- Ca2Pb [Fm-3m]: PET-OMAD-S (machine-learned potential) frequency of the lowest Γ-point optical mode (negative values denote imaginary frequencies) 121.7 cm⁻¹, mean coefficient of linear thermal expansion at T = 300 K 31.64 ×10⁻⁶ K⁻¹, Grüneisen parameter at 300 K 2.380, Cp (300 K) 77.97 J/(mol K), absolute entropy at 298.15 K 135.81 J/(mol K) [lab value: Ca2Pb (Pnma): standard entropy = 25.2 cal/(mol K) (298 K)]
- cubic titanium carbide (TiC): DFT-PBEsol mean coefficient of linear thermal expansion at T = 300 K 5.452 ×10⁻⁶ K⁻¹, Grüneisen parameter at 300 K 1.544, Cp (300 K) 34.16 J/(mol K), absolute entropy at 298.15 K 24.06 J/(mol K) [lab value: linear thermal expansion coefficient = 7.2 10⁻⁶/K (cubic), heat capacity = 8.08 cal/(mol K) (298.15 K, low-temperature calorimetry), standard entropy = 24.23 J/(mol K) (298 K)]
- BaSrHf2O6 [C2/m, No. 12]: a learned potential, harmonic, on a structure that the potential relaxed and DFT didn't edge ratio ν_high/ν_low of the lowest-lying vibrational band gap predicted by an ML potential (1 for a gapless spectrum) 1.16, vibrational zero-point energy calculated with a machine learning force field 54.5 meV/atom, vibrational entropy at 298 K by a learned potential 249 J/(mol K)
- niobium monoxide (NbO) [Pm-3m, No. 221], pressurized to 3 GPa: PET-OMAD-S (machine-learned potential) frequency of the lowest Γ-point optical mode (negative values denote imaginary frequencies) 145.2 cm⁻¹, mean coefficient of linear thermal expansion at T = 300 K 5.374 ×10⁻⁶ K⁻¹, Grüneisen parameter at 300 K 1.458, Cp (300 K) 40.78 J/(mol K), absolute entropy at 298.15 K 42.26 J/(mol K) [lab value: NbO (Pm-3m) at ambient pressure: linear thermal expansion coefficient = 4.8 10⁻⁶/K (295 to 1123 K, quoted in a table), heat capacity = 9.86 cal/(mol K) (298 K), standard entropy = 50 J/(mol K) (298 K)]